DFT results

Task: estimate the r2SCAN result for Sr6S5Se (C2/m) (+2.25% biaxial strain in the (001) plane, other dimensions held) (remark: doubtful: two programs disagree under PBEsol).
Answer: strain energy 10.13 meV per atom

Q: What does r²SCAN with spin–orbit coupling give for ZnAlAsSe (R3m)?
A: The r2SCAN-calculated gap including spin-orbit effects is 1.90 eV.

Task: estimate the r²SCAN+rVV10 result for C28H20CoN8O12 (C2, no. 5).
Answer: paramagnetic Curie–Weiss temperature -0.23 K

Task: estimate the WC result for Rb2AuF (R-3m, no. 166).
Answer: cell volume per atom 29.2 Å^3/atom

Q: What does r2SCAN give for Zr4CoNiAs2 (Pm, no. 6)?
A: The 4d-projected local density of states at the Fermi level per eV per zirconium atom is 0.65, the 3d-projected local density of states at the Fermi level per eV per cobalt atom is 0.50, the 3d-projected local density of states at the Fermi level per eV per nickel atom is 0.38, the 4s-projected local density of states at the Fermi level per eV per arsenic atom is 0.008 and the 4p-projected local density of states at the Fermi level per eV per arsenic atom is 0.078.

Task: estimate the HSE06 result for In2TeO6 (Pnnm, no. 58).
Answer: theoretical smallest direct band-gap energy Eg,dir 3.40 eV, theoretical band gap in the presence of spin-orbit coupling 3.41 eV and theoretical lowest direct energy gap with spin–orbit effects 3.41 eV

Task: estimate the r²SCAN with HSE06 band edges result for the Be_Mg defect in MgBeS2 (I-42d, no. 122).
Answer: PL band width W(300 K) for electron capture by the +1 state 0.62 eV

Task: estimate the r2SCAN result for CuInAl4S8 (R3m, no. 160).
Answer: cell volume per atom 18.5 Å^3/atom

Task: estimate the r²SCAN+rVV10 result for CuGaI4 (I-4, no. 82).
Answer: highest lattice vibrational frequency 226 cm⁻¹, zone-center wavenumber νLO of the highest longitudinal mode 226 cm⁻¹, average phonon frequency ⟨ω⟩ 102 cm⁻¹, Debye temperature θD from the average phonon frequency 196 K, largest gap in the phonon spectrum 62 cm⁻¹ and ZPE 19.0 meV per atom

Q: What does r2SCAN give for LaCo2Al10 (Cmcm, no. 63)?
A: The free-carrier plasma energy without interband screening is 2.71 eV, the minimum principal-axis bare plasma energy ħω_p,min is 2.59 eV, the ħω of the lowest plasmon is 15.74 eV, the fraction of incident sunlight absorbed by an opaque specimen is 38 %, the luminous transmittance of a 10 nm thick film is 14 % and the energy width ΔE of the hyperbolic window is 0.00 eV.

Task: estimate the PBEsol result for CsZnP (P-6m2, no. 187).
Answer: elastic tensor component C13 9.76 GPa, elastic tensor component C33 63.08 GPa, elastic tensor component C44 15.45 GPa, ν (Hill average) 0.232, longitudinal sound velocity vl (polycrystalline) 3.940 km/s and S-wave velocity of the polycrystalline material 2.327 km/s

Task: estimate the r2SCAN result for RhTi2Se4 (C2/m).
Answer: free-carrier plasma energy without interband screening 2.73 eV, minimum principal-axis bare plasma energy ħω_p,min 2.44 eV, ħω of the lowest plasmon 7.69 eV, localised surface plasmon Q factor (−ε1/ε2) for 633 nm light 0.00, fraction of incident sunlight absorbed by an opaque specimen 51 % and luminous transmittance of a 10 nm thick film 40 %

Q: What does r²SCAN with spin–orbit coupling give for holes in spinel CdAl2S4 (Fd-3m)?
A: The thermopower S with 1e+18 carriers/cm³ at 300 K is 690 uV/K, the thermopower S with 1e+19 carriers/cm³ at 300 K is 491 uV/K, the thermopower S with 1e+20 carriers/cm³ at 300 K is 295 uV/K and the thermopower S with 1e+21 carriers/cm³ at 300 K is 112 uV/K.

Q: What does r2SCAN give for Te2SO4F6 (P212121, no. 19)?
A: The cell volume per atom is 15.3 Å^3/atom.

Task: estimate the r2SCAN result for ScHfRh2 (P4/mmm).
Answer: Sc 3d PDOS per atom integrated over occupied states 1.7, occupied Sc 3d band center relative to the Fermi level -2.97 eV, Hf 5d PDOS per atom integrated over occupied states 2.9, occupied Hf 5d band center relative to the Fermi level -3.27 eV, Rh 4d PDOS per atom integrated over occupied states 8.4 and occupied Rh 4d band center relative to the Fermi level -3.28 eV

Q: What does r2SCAN give for CaPdGa2Si (Cmcm, no. 63) (remark: metallic, and in good metals electrons carry most of the heat)?
A: The ratio of bulk to shear moduli (K/G) is 2.48, the longitudinal acoustic velocity is 4.86 km/s, the shear wave velocity is 2.49 km/s, the Debye velocity is 2.79 km/s, the Debye temperature is 314 K and the minimum lattice thermal conductivity κ_min is 0.78 W/m·K.

Q: What does r²SCAN+rVV10 give for C3H9In (R-3)?
A: The Vzz at the In nucleus is 50.9 ×10²¹ V/m², the EFG asymmetry (In) is 0.16, the In quadrupolar coupling magnitude is 950 MHz and the highest pure quadrupole resonance frequency of indium is 158 MHz.

Task: estimate the r2SCAN result for Cs3PO4 (Pnma, no. 62).
Answer: conduction-band effective mass 0.61 m0

Q: What does r2SCAN give for Cu3AsS4 (I-42m)?
A: The average linear CTE at 1000 K is 14.6 ppm/K.

Q: What does HSE06 give for AgBi2SnS5 (Cmc21)?
A: The theoretical band gap in the presence of spin-orbit coupling is 0.00 eV.

Task: estimate the evGW0@r²SCAN result for ordered Ga0.5Al0.5P0.25As0.75 (Amm2, no. 38) (on the lattice of Ga2Al2PSb3).
Answer: theoretical band gap 0.93 eV

Task: estimate the r2SCAN result for epsilon-FeSi (P213).
Answer: pressure dependence ∂νi/∂P of the highest-frequency vibration 3.6 cm-1/GPa, Grüneisen parameter γi of the highest-wavenumber mode 1.55, lowest mode gamma of vibrations at 50 cm-1 or higher 1.02 and bulk modulus 196 GPa
In experiments on it, the bulk modulus is 173 GPa (B20, ultrasonic spectroscopy).

Task: estimate the r²SCAN+rVV10 result for amorphous Si-H-N-C (28 at.% H, 28 at.% N and 11 at.% C, balance Si, density 2.725 g/cm³) (remark: a learned potential made the glass; this method failed its lab check; its conductivities tend to be low).
Answer: Allen-Feldman thermal conductivity at 100 K 0.436 W/m·K, Allen-Feldman thermal conductivity at 150 K 0.686 W/m·K, Allen-Feldman thermal conductivity at 200 K 0.876 W/m·K, Allen-Feldman thermal conductivity at 250 K 1.02 W/m·K, Allen-Feldman thermal conductivity at 400 K 1.28 W/m·K and Allen-Feldman thermal conductivity at 500 K 1.37 W/m·K

Task: estimate the r²SCAN+rVV10 result for Rb2NbSe2S (C2/m).
Answer: theoretical smallest direct band-gap energy Eg,dir 1.35 eV

Task: estimate the HSE06 result for migration of the Mg interstitial in bulk 2H-WS2 (P63/mmc, no. 194) (charge state +2).
Answer: migration barrier within the (0 0 1) plane 1.05 eV

Q: What does HSE06 give for the Mo_V defect in triclinic Mg2V2O7 (site 2i at 0.46 0.15 0.36) (remark: further charges may be stable)?
A: The zero-phonon line (ZPL) for hole capture at q = 0 is 2.81 eV, the relaxation energy for hole capture in charge state 0 is 1.06 eV, the average phonon energy for hole capture in charge state 0 is 83 meV, the HR factor S, lower limit (h⁺ capture, charge state 0) is 12.8, the classical barrier for nonradiative hole capture in charge state 0 is 0.72 eV and the PL peak position for radiative hole capture by the 0 charge state is 1.75 eV.

Q: What does r2SCAN give for HfTi (Cmcm)?
A: The 5d-projected local density of states at the Fermi level per eV per hafnium atom is 0.64 and the 3d-projected local density of states at the Fermi level per eV per titanium atom is 0.89.

Task: estimate the LDA+U result for SrCoO6I (P312, no. 149).
Answer: lowest ω_opt(Γ) (< 0 if imaginary) 133.9 cm⁻¹

Q: What does r²SCAN with HSE06 band edges give for Mn on Mg's site in MgCdO2 (R-3m)?
A: The unpaired electron number in the q = +2 state is 3, the unpaired electron number in the q = +1 state is 4 and the unpaired electron number in the q = 0 state is 5.

Task: estimate the r²SCAN+U result for Ni3Cr4NbO12 (R3).
Answer: density 5.56 g cm⁻³

Task: estimate the r²SCAN+rVV10 result for CaPbMgCl6 (P-31c, no. 163).
Answer: average Bader volume of Ca 13.0 Å³, average Bader volume of Pb 24.4 Å³, average Bader volume of Mg 5.5 Å³ and average Bader volume of Cl 32.6 Å³

Q: What does r²SCAN+U give for BaSrCoF6 (P-31c)?
A: The formation enthalpy is -3.51 eV atom⁻¹.